Simulation summary

Ga2SrTe2Se2 in Cccm, #66 | r²SCAN+rVV10 | mean force-constant self-term for Sr: 51 N/m | mean force-constant self-term for Ga: 141 N/m | mean force-constant self-term for Te: 106 N/m | mean force-constant self-term for Se: 105 N/m
In2Ni9Sm in P4/mbm, #127 | r²SCAN | elastic constant C11: 259 GPa | elastic constant C12: 107 GPa | elastic constant C13: 108 GPa | elastic constant C33: 228 GPa | elastic constant C44: 59.5 GPa | elastic constant C66: 86.5 GPa
PtCoFe(110) in I4mm, #107, film 9.5 angstroms in thickness | LDA | N(E) within ~0.2 eV of E_F: 1.286 states/eV per atom | spin polarization around the Fermi energy: -42.53 % | largest on-site spin moment: 2.854 Bohr magnetons
InAuTi2 in P4/mmm, #123 | r²SCAN | magnetic moment per atom: 0.00 Bohr magnetons per atom
VMgO3 in Pnma, #62 | r²SCAN+U | elastic constant C11: 429 GPa | elastic constant C12: 111 GPa | elastic constant C13: 162 GPa | elastic constant C22: 361 GPa | elastic constant C23: 80.9 GPa | elastic constant C33: 318 GPa
CaAu4Si2 in Cmmm | r²SCAN | absorption cross section per unit volume of a small sphere in water from 400 to 700 nm: 20 μm²/μm³ | absorption cross section per unit volume of a small sphere in water from 700 to 1350 nm: 7.2 μm²/μm³
LuPrSe3 in Cmcm, #63 | r²SCAN+rVV10 (remark: 4f levels left out) | formation energy relative to the convex hull: 0.0 meV atom⁻¹ | ρ_calc: 7.06 g cm⁻³
ZrN2H4F2 in C2/m, #12 | r²SCAN+rVV10 | formation energy relative to the convex hull: 54 meV atom⁻¹ | cohesive energy E_c: 4.54 eV atom⁻¹ | ρ_calc: 3.01 g cm⁻³
CrPbLiCl6 in P-31c, #163 | r²SCAN+U shifted to the HSE06 gap | index of refraction at 589 nm for light polarized perpendicular to the c-axis: 2.05 | refractive index n_c at 589 nm: 2.08
thallium indium disulfide-III in P63/mmc, #194 | r²SCAN shifted to the HSE06 gap | long-wavelength refractive index: 2.93 | high-frequency dielectric constant: 8.59 | refractive index at 589 nm: 3.38 | long-wavelength Δn: 0.286 | optical birefringence at 589 nm: 0.557 | direct absorption edge (α = 1 μm⁻¹): 2.03 eV; vs observed: TlInS2 (C2/c): refractive index 2.58 (at 1100 nm, in the basal plane, 300 K, reflection and transmission), electronic permittivity 6.55 (in the basal plane, 300 K, Wemple-DiDomenico fit to the visible and near-infrared index)
PtIrCa in Imma, #74 | r²SCAN | real part of the relative permittivity at 633 nm: -13 | Im(ε) at 633 nm: 25
AlTi6Ge in P-6m2, #187 | r²SCAN | Im ε_inter at ħω = 0.5 eV: 81 | Im ε_inter at ħω = 0.75 eV: 58 | Im ε_inter at ħω = 1 eV: 42 | Im ε_inter at ħω = 1.25 eV: 31 | Im ε_inter at ħω = 1.5 eV: 24 | Im ε_inter at ħω = 2 eV: 26
AcYRb2S4 in P2/m, #10 | r²SCAN+rVV10 shifted to the HSE06 gap | refractive index at 589 nm normal to the ab plane: 2.12 | real part of the refractive index for E ∥ b at 589 nm: 2.22 | n (E ∥ a, λ = 589 nm): 2.23
huntite-type neodymium gallium borate, Co substituting for Ga | HSE06 (remark: 4f levels left out) | charge-state transition level (+/0) referenced to the VBM: 0.51 eV | charge-state transition level (+/0) under the CBM: 6.13 eV | charge-state transition level (0/−) referenced to the VBM: 2.29 eV | charge-state transition level (0/−) under the CBM: 4.35 eV | charge-state transition level (−/2−) referenced to the VBM: 6.18 eV | charge-state transition level (−/2−) under the CBM: 0.46 eV
MgZn2As2O8 in P21/c, #14, electrons in the conduction band | r²SCAN with spin–orbit coupling | maximum PF/τ at 600 K: 7.2 ×10¹⁰ W/(m K² s) | maximum PF/τ at 900 K: 13 ×10¹⁰ W/(m K² s)
Sr2PtH6 in Cmce, at 300 K | r²SCAN | 100 × F_cubic/F_harmonic at classical thermal displacements: 22
GdKO2 in P63/mmc, #194 | r²SCAN | average electron effective mass: 0.94 m₀
ordered In1.75Ga0.25Sn in C2/m, #12 | r²SCAN | CIELAB lightness L*: 93 | a* value: 0.00 | colour coordinate b*: 0.00 | chroma in the CIE L*a*b* colour space: 0.00
MnGaF5·2H2O in Imma | HSE06 | calculated min. direct gap: 5.02 eV
ordered BaMg2In1.5Al0.5 in P-4m2, #115 | r²SCAN | EFG tensor eigenvalue V_zz for Ba: 2.90 ×10²¹ V/m² | EFG asymmetry parameter η at the Ba site: 0.05 | magnitude of e²qQ/h at the Ba site: 16.6 MHz | frequency of the uppermost Ba NQR line: 8.29 MHz | EFG tensor eigenvalue V_zz for Al: -2.21 ×10²¹ V/m² | EFG asymmetry parameter η at the Al site: 0.00
IrScO3 in R-3, #148, Mg substituting for Sc | derived from HSE06, and from the study of a defect (r²SCAN, against HSE06's band edges, with one trapped carrier's self-interaction removed) | energy separation between the dopant's acceptor level and the closer band edge: 0.65 eV
ordered K0.5Na0.5MgSn2O5F in C2/m, #12 | r²SCAN | formation energy per atom: -2.09 eV atom⁻¹
Mg3P2O8(011) [P21/c] contacted by Bi4Se3(0001) [R-3m] | r²SCAN+rVV10 with HSE06 band edges (remark: this method failed a lab check: a barrier's change between two metals on one substrate) | n-type Schottky barrier height: 2.77 eV | p-type Schottky barrier height: 4.48 eV
C6H7O2P in Pna21, #33 | r²SCAN+rVV10 | B_0: 12 GPa
Heusler TiCo2Ge | PBEsol | plasma frequency of the majority-spin carriers: 2.7 eV | Fermi-level DOS of majority-spin electrons: 0.24 per eV per atom | electron-phonon coupling strength in the majority-spin channel: 0.26 | λ_tr (majority spin): 0.28
CoPrC2 in Cc, #9 | r²SCAN | EFG tensor eigenvalue V_zz for Co: -4.50 ×10²¹ V/m² | EFG asymmetry parameter η at the Co site: 0.39 | magnitude of e²qQ/h at the Co site: 45.7 MHz | frequency of the uppermost Co NQR line: 9.63 MHz
NiPtRuW in I-4m2, #119 | r²SCAN+rVV10 | formation energy per atom: -0.15 eV atom⁻¹
Ce2TlRb3Se6 in C2/m, #12 | r²SCAN+rVV10 | formation energy relative to the convex hull: 27 meV atom⁻¹ | cohesive energy E_c: 4.07 eV atom⁻¹ | ρ_calc: 5.16 g cm⁻³ | formation energy with SOC: -1.583 eV atom⁻¹
Co2Ni3Al2 in C2/m | PBEsol | formation energy per atom: -0.34 eV atom⁻¹
Cs2LiGaBi2 in Ibam | r²SCAN+rVV10 | hole effective mass along the a axis: 0.27 m₀ | hole effective mass along [001]: 0.62 m₀ | b-axis hole mass m_h,b: 3.6 m₀
ZnRh5 in P4/mmm, #123, +1.6% (001) biaxial strain | PBEsol (remark: without LO-TO splitting) | top zone-centre optical mode: 241 cm-1
anti-ThCr2Si2-type BiLa2O2, Sr substituting for Bi, 1-in-5 replacement | HSE06 | ΔE_sub: 1.11 eV